Nb2AuC (R-3m) / LDA / volume per atom: 14.4 A^3/atom
Ba6MgPbO2 (Fm-3m, #225), (001) in-plane biaxial strain of +1% / LDA / volume per atom: 31.5 A^3/atom
monoclinic praseodymium aluminum borate / r2SCAN / volume per atom: 9.3 A^3/atom
GeSiC2 (R3m), +0.5% uniaxial strain along [0001] / PBEsol / volume per atom: 11.6 A^3/atom
Sr4Ti3O10 (I4/mmm) / r2SCAN / volume per atom: 12.6 A^3/atom
Mg6In2N (P4/mmm, #123) / TM / volume per atom: 18.7 A^3/atom
bcc barium / r2SCAN / volume per atom: 64.9 A^3/atom; vs experimental value: volume 62.50 Å³/atom (5 K, diffraction)
YSc2Cu2 (P4/mbm, #127) / r2SCAN / volume per atom: 20.3 A^3/atom
La2ScRh3As4 (P-4m2, #115) / r2SCAN / volume per atom: 19.7 A^3/atom
rubidium oxide (Rb2O) (P63/mmc, #194) / PBEsol / volume per atom: 36.0 A^3/atom; vs experimental value: Rb2O (Fm-3m): volume 25.52 Å³/atom (diffraction)
LaSnN2I (P21/m, #11), 2 GPa / r2SCAN / volume per atom: 23.2 A^3/atom
Fe2TeS6 (P42/mnm) / r2SCAN / volume per atom: 19.6 A^3/atom
Mg2Hg2ZnSe5 (R3m, #160) / HSE06 / volume per atom: 26.9 A^3/atom
Na3LiTe2 (P-4m2) / r²SCAN+rVV10 / volume per atom: 29.6 A^3/atom
TlCuRhCl6 (C2, #5) / r²SCAN+rVV10 / volume per atom: 25.5 A^3/atom
SrPdPb3 (I4mm, #107) / PET-OMat-S (machine-learned potential) / volume per atom: 30.3 A^3/atom
NiGaS2 (I212121, #24) / r2SCAN / volume per atom: 18.0 A^3/atom
thorium nitride iodide (ThNI) (R-3m, #166) / vdW-DF-cx / volume per atom: 25.8 A^3/atom
LiSr7Ir16O48 (Cm) / r2SCAN / volume per atom: 13.9 A^3/atom
Al4GaNAs4 (I-4, #82) / PBEsol / volume per atom: 19.5 A^3/atom
Ac2InO2 (I4/mmm, #139) / r2SCAN / volume per atom: 26.3 A^3/atom
Pr2ErSi2 (P4/mbm) / r2SCAN / volume per atom: 25.8 A^3/atom
CuAgB2Se4 (I-4, #82), (001) in-plane biaxial strain of +1.5% / PET-MAD-S 1.6 (machine-learned potential) / volume per atom: 18.2 A^3/atom
SrHfZrIr2 (I-4m2, #119) / r2SCAN / volume per atom: 22.9 A^3/atom